Computed values

- Pb2TiO(SeO3)2ClF [P21, no. 4]: r2SCAN+rVV10 shear modulus 28 GPa, Young's modulus 71 GPa
- C20H20N2O8Zn [P-1]: r2SCAN+rVV10 shear modulus 9.4 GPa, Young's modulus 24.9 GPa, Poisson ratio 0.32, density 1.80 g/cm³, hydrostatic bulk modulus 20.4 GPa, universal anisotropy index 5.2
- Ca4AlTi3Si4O19F [P-1, no. 2]: r2SCAN shear modulus 77 GPa, Young's modulus 194 GPa
- V6Al2C [Immm, no. 71]: r2SCAN shear modulus 91.2 GPa, Young's modulus 231 GPa, Poisson ratio 0.27, density 5.28 g/cm³, hydrostatic bulk modulus 165 GPa, universal anisotropy index 0.40
- BaHg2 [P6/mmm, no. 191]: r2SCAN shear modulus 6.1 GPa, Young's modulus 16.9 GPa, Poisson ratio 0.39, density 9.24 g/cm³, hydrostatic bulk modulus 20.6 GPa, universal anisotropy index 1.6
- V4Si3O16 [I-43d, no. 220]: r2SCAN+U shear modulus 9 GPa, Young's modulus 23 GPa
- CaTiPt2Ga2 [P-3m1, no. 164]: r2SCAN shear modulus 38.2 GPa, Young's modulus 102 GPa, Poisson ratio 0.33, density 9.24 g/cm³, hydrostatic bulk modulus 87.3 GPa, universal anisotropy index 1.2
- Ni3ZnAlGe5 [Immm, no. 71]: PBEsol shear modulus 49 GPa, Young's modulus 130 GPa
- Sc2CuSi3 [Fmmm, no. 69]: r2SCAN shear modulus 74 GPa, Young's modulus 182 GPa
- La2Pt3InSi4 [P-4m2, no. 115]: r2SCAN shear modulus 58.7 GPa, Young's modulus 154 GPa, Poisson ratio 0.31, density 9.50 g/cm³, hydrostatic bulk modulus 134 GPa, universal anisotropy index 0.13
- FeNi4Pt3 [Immm]: r2SCAN shear modulus 96.3 GPa, Young's modulus 253 GPa, Poisson ratio 0.31, density 14.3 g/cm³, hydrostatic bulk modulus 227 GPa, universal anisotropy index 0.50
- PbBiO2Cl [Cmcm]: r2SCAN shear modulus 23.7 GPa, Young's modulus 61.7 GPa, Poisson ratio 0.30, density 8.13 g/cm³, hydrostatic bulk modulus 48.4 GPa, universal anisotropy index 1.6 [observed: density 8.16 g/cm³ (perite); PbBiO2Cl (tetragonal Sillen X, I4/mmm): bulk modulus 56 GPa (powder, 300 K, high-pressure synchrotron XRD)]